At the HSE06 level, ytterbium rhodium hydride (Yb3Rh2H12) [#164] shows a calculated minimum direct band gap of 1.30 eV, a calculated band gap with SOC of 0.77 eV and a calculated smallest direct gap including spin–orbit coupling (SOC) of 0.78 eV.
According to r2SCAN+rVV10 and r2SCAN, C5H9DyN2O8 [#20] has a hole–LO-phonon Fröhlich coupling αh of 10.3 and a mean polar LO phonon energy of 45 meV.
At the TASK level, lithium silver gallium sulfide (LiAgGa2S4) [#121] (under biaxial strain of +1.2% in the (001) plane) shows a calculated minimum direct band gap of 2.593 eV.
At the r2SCAN level, NaCuHfSe2S [#63] shows a formation energy relative to the convex hull of 13 meV per atom, a cohesion energy of 4.50 eV/atom, a volumetric mass density of 6.04 g/cc and a SOC-corrected formation energy of -1.273 eV/atom.
At the r2SCAN level, KBe2(BO3)F2 [R32] (remark: signs depend on the cell's orientation) shows an ionic part of the EO coefficient r11 of 0.07 pm/V and an ionic part of the EO coefficient r41 of -0.13 pm/V.
According to HSE06, on the structure from r2SCAN, of the electrons alone, at long wavelengths, Sr2ZrTi(BO3)4 [R-3] has a HSE06-calculated refractive-index anisotropy Δn of 0.167 and a n (HSE06) of 1.811.
At the r2SCAN level, CsPb(HF2)3 [#148] shows a closest H–F contact distance of 1.14 Å, a closest Pb–F contact distance of 2.47 Å and a closest Cs–F contact distance of 3.30 Å.
At the PBEsol level, Ca4SbCl5 [#71] (remark: without LO-TO splitting) shows a top zone-centre optical mode of 248 1/cm.
According to r2SCAN, ordered TiGe0.5Si1.5 [#59] has an electrical resistivity along the a axis at 300 K of 16 uOhm cm, a b-axis resistivity at 300 K of 14 uOhm cm and a c-axis resistivity at 300 K of 47 uOhm cm.
At the r2SCAN level, a single Mg ↔ Zn site swap in ordered Mg0.5Zn0.5SiAs2 [#82] (charge: 0) shows an energy cost of swapping two nearby atoms of -0.10 eV.
At the r2SCAN level, TiAl [Pmma] shows a volume scaling exponent of the magnetic moment of 1.64 and a bulk modulus B of 115 GPa. Experimentally, TiAl (γ, P4/mmm) has a bulk modulus of 111 GPa.
At the HSE06 level, CsCl-type burnt lime shows a calculated band gap of 4.48 eV. Measurements on CaO (Fm-3m) find a band gap of 7.0 eV.
According to r2SCAN, Sr2GeN2 [#135] has a Vzz at the Ge nucleus of 20.2 ×10²¹ V/m², a Ge quadrupolar asymmetry parameter ηQ of 0.29, a magnitude of e²qQ/h at the Ge site of 95.7 MHz and a position of the highest-frequency peak in the germanium NQR spectrum of 15.9 MHz.
At the r2SCAN level, Ti8Si2Sb [#12] shows a density of states at the Fermi energy of 0.62 per eV per atom.
According to r2SCAN+rVV10, BaAg2GeTe3S [#1] has a C11 of 49.5 GPa, a C12 of 26.0 GPa, a C13 of 16.4 GPa, a C22 of 45.9 GPa, a C23 of 26.7 GPa and a C33 of 47.0 GPa.
According to r2SCAN, Ca2Au3 intermetallic [#63] has a real part ε1 of the complex permittivity for 633 nm light of -6.9 and an Im(ε) at 633 nm of 11.